DFT results

CuSeO3 [C2/m, monoclinic]
functional: r²SCAN+U+rVV10
largest on-site spin moment (sphere-integrated): 0.70 μB
experiment: CuSeO3 (P21/c): ordered moment 0.73 μB (for Cu, the larger of two copper sites' moments, at 1.5 K, by neutron diffraction, on a powder and a single crystal)

MoSrSbO6 [P-31c, trigonal]
functional: r²SCAN+U
largest on-site spin moment (sphere-integrated): 0.56 μB

Ba2GdAmO6 [Fm-3m]
functional: DFT (r2SCAN)
largest on-site spin moment (sphere-integrated): 6.82 μB

Fe3Ti2Hf [P4/mmm, tetragonal]
functional: DFT (r2SCAN)
largest on-site spin moment (sphere-integrated): 1.06 μB

PbNa2RbF8 [P2/m, monoclinic]
functional: DFT (r2SCAN)
largest on-site spin moment (sphere-integrated): 0.48 μB

PdBaF5 [C2/c, monoclinic]
functional: DFT (r2SCAN)
largest on-site spin moment (sphere-integrated): 0.45 μB
average spin splitting within 1 eV below the valence band maximum: 0.021 eV
average spin splitting in the lowest 1 eV of unoccupied states: 0.007 eV
energy of the lowest competing magnetic order relative to the lowest altermagnetic order: 0.0 meV per magnetic atom

PtNiCuO4 [Imma, orthorhombic]
functional: r²SCAN+U
largest on-site spin moment (sphere-integrated): 1.63 μB
energy of the lowest competing magnetic order relative to the lowest altermagnetic order: -17 meV per magnetic atom

ScCe3O4Br4 [Amm2, orthorhombic]
functional: r²SCAN+rVV10
largest on-site spin moment (sphere-integrated): 0.94 μB

Na2AgNpS4 [P2/m]
functional: DFT (r2SCAN)
largest on-site spin moment (sphere-integrated): 2.83 μB

RbO8F6 [P-1, triclinic]
functional: r²SCAN+rVV10
largest on-site spin moment (sphere-integrated): 0.47 μB

ZrU3Sb5 [P6_3/mcm, hexagonal]
functional: r²SCAN+rVV10
largest on-site spin moment (sphere-integrated): 2.55 μB
energy of the lowest competing magnetic order relative to the lowest altermagnetic order: -27 meV per magnetic atom

BaFe2Se4 [I4/m]
functional: DFT (r2SCAN)
largest on-site spin moment (sphere-integrated): 3.27 μB
experiment: ordered moment 2.09 μB (for Fe, 2 K, neutron powder diffraction)